First-principles data

According to r²SCAN+rVV10, Sr2Ca2As2O (I4/mmm) has a B0 of 59 GPa.

According to r²SCAN+rVV10, SbSe (P-3m1) has a B0 of 34 GPa.

At the r2SCAN level, Zr4GeSb3 (Pm-3m) shows a B0 of 101 GPa.

According to r²SCAN+rVV10, C10H11NO4 (P-1) has a B0 of 16 GPa.

At the r²SCAN+rVV10 level, CaMgBi (I4/mmm) shows a B0 of 43 GPa.

At the r²SCAN+U level, BiMn2SnO6 (P1) shows a B0 of 133 GPa.

At the PBEsol level, HfBi2 (P4/nmm) shows a B0 of 81 GPa.

At the r²SCAN+U level, Mo2Si2O7 (C2/m) shows a B0 of 179 GPa.

At the PET-OMat-S (machine-learned potential) level, TiAuAl2 (P4/mmm) shows a B0 of 121 GPa.

According to r2SCAN, Ta8W2Mo (C2/m) has a B0 of 225 GPa.

At the r2SCAN level, Li4Ag4Au (I4/mmm) shows a B0 of 60 GPa.

According to r2SCAN, Nb9O21(PO4) (C2) has a B0 of 169 GPa.

At the r²SCAN+rVV10 level, beta-K2SO4-type Tl2SeO4 shows a B0 of 33 GPa.

At the r2SCAN level, La6ScAg5 (Cmmm) shows a B0 of 49 GPa.

At the r²SCAN+rVV10 level, ordered SrSe0.5S0.5 (R-3m) shows a B0 of 50 GPa.

At the HSE06 level, SrTiO3 (R3m) shows a B0 of 147 GPa. Experimentally, SrTiO3 (tausonite, Pm-3m) has a bulk modulus of 176 GPa (powder, isothermal, static compression).

According to r2SCAN, Y4GaSe3 (I4/mmm) has a B0 of 75 GPa.

At the r2SCAN level, L12 Mn3Rh (Pm-3m) shows a B0 of 127 GPa.

According to BEEF-vdW, Bi3O4Br (P4/mmm) has a B0 of 59 GPa.

At the PBEsol level, Mg2Sc2Ti (I4/mmm) shows a B0 of 56 GPa.

According to revPBE+D3, monoclinic LaPO4 has a B0 of 108 GPa. In the lab, it shows a bulk modulus of 117 GPa (polycrystal).

According to r2SCAN, Sc2PdGa8 (P4/mmm) has a B0 of 90 GPa.

According to r2SCAN, Sr4Mg6F19 (I23) has a B0 of 52 GPa.

At the r2SCAN level, La2AgIn3 (Cm) shows a B0 of 59 GPa.